Simulation summary

| Crystal | Symmetry | System | Theory | Result | experiment |
|---|---|---|---|---|---|
| monoclinic C12H11Cl2MnN5O | #9 | - | r²SCAN+rVV10 | μ0M 0.17 T | - |
| cubic Sc6Al2CO | #225 | - | r2SCAN meta-GGA | interband ε2 averaged over 800–2500 nm 8.3 | - |
| orthorhombic Ta2Sb2S7 | #44 | - | r²SCAN+rVV10 | average self-force constant of Ta 266 N/m; average self-force constant of Sb 132 N/m; average self-force constant of S 154 N/m | - |
| monoclinic SrCd2C3N6 | #12 | - | r2SCAN meta-GGA | conduction-band effective mass 0.68 m_e | - |
| P6/mmm YSi2 (11-20)/Im-3m K (110) interface, lattice match 3 | - | - | r²SCAN+rVV10 | work of separation per unit area 0.685 J/m²; d_min (film–substrate) 3.25 angstrom; work function difference (YSi2 minus K) 1.29 eV | - |
| monoclinic WMo3 | #10 | under uniaxial strain of +1.5% in the [001] direction, other dimensions fixed | PET-OMat-S (machine-learned potential) | energy difference ΔE with respect to the unstrained lattice 4.633 meV per atom; uniaxial stress σ (positive in tension) 6.105 GPa | - |
| TlTbSe2 | R-3m | - | r²SCAN+rVV10 | C11 83.7 GPa; C12 23.2 GPa; C13 30.9 GPa; C33 78.4 GPa; C44 30.7 GPa; C14 12.5 GPa | - |
| orthorhombic C6H4Cu2N2S2 | #40 | - | r²SCAN+rVV10 | H 1s orbital occupancy per atom 0.6; barycentre of the filled part of the H 1s band referenced to the valence band edge Ev -7.22 eV; S 3p orbital occupancy per atom 4.4; barycentre of the filled part of the S 3p band referenced to the valence band edge Ev -4.53 eV | - |
| triclinic C14H14CuN4O6 | #2 | - | r²SCAN+rVV10 | E_VBM − E_VBM(opposite spin) 0.41 eV; E_CBM(opposite spin) − E_CBM 0.08 eV | - |
| Na2MgC2O6 | R-3 | - | HSE06+BSE | binding energy of the first direct exciton 3.143 eV; n(589 nm) with excitonic effects 1.656 | refractive index 1.605 (at 589 nm, in the basal plane) |
| orthorhombic V5Ag | #65 | - | PET-OMAD-S (machine-learned potential) | frequency of the lowest Γ-point optical mode (negative values denote imaginary frequencies) 112.0 cm⁻¹ | - |
| triclinic C12H17NO2S4 | #2 | - | r²SCAN+rVV10 shifted to the HSE06 gap | refractive index in the long-wavelength limit 1.80; high-frequency dielectric constant 3.25; n at 589 nm 1.84; optical anisotropy Δn in the long-wavelength limit 0.155; refractive-index anisotropy at 589 nm 0.176; Vd 30 | - |
| Zr4Co2In4Sn | P2/m | - | r2SCAN meta-GGA | C46 1.7 GPa | - |
| tetragonal La2Pd3CuP4 | #115 | - | r2SCAN meta-GGA | calculated Eg 0.0 eV | - |
| CaFe4O6 | Cmcm | - | r²SCAN+U | E_f -1.9 eV per atom | - |
| TlPbI3 | Cmcm | - | r²SCAN with spin–orbit coupling | thermopower S (undoped, T = 900 K) -611 μV K⁻¹ | - |
| tetragonal Y4Mg3Ru | #123 | - | r2SCAN meta-GGA | E_f -0.2 eV per atom | - |
| Fr2NaGaCl5F | I4mm | - | r2SCAN meta-GGA | calculated min. direct gap 3.644 eV | - |
| monoclinic NiIn4C2 | #4 | - | r2SCAN meta-GGA | E_f 0.0 eV per atom | - |
| cubic Zr3TiO8 | #206 | - | HSE06, of the electrons alone, at long wavelengths | refractive index anisotropy (Δn) 0.000; optical index n 2.275 | - |
| trigonal Nb2W4Mo3 | #164 | - | r2SCAN meta-GGA | phonon contribution to the basal-plane electrical resistivity at 300 K 5.298 μΩ-cm; e-ph resistivity at 300 K (I ∥ c) 5.553 μΩ-cm; electron-phonon coupling constant λ 0.229; electron mean free path at 300 K 19.14 nm | - |
| Ir2P on SiGe(001) | - | - | r2SCAN meta-GGA | interface energy per unit area 0.09 J/m² | - |
| cubic RhAsSe | #198 | - | r²SCAN shifted to the HSE06 gap | α_dir(589 nm) 11 per μm; photovoltaic efficiency limit of a 0.5 μm film from direct optical transitions 17.2 % | - |
| orthorhombic VNiSi2 | #62 | - | r2SCAN meta-GGA | crystal density 5.71 g cm⁻³; energy relative to competing phases 51 meV per atom; E_coh 5.14 eV per atom; D(EF) 0.32 per eV per atom | - |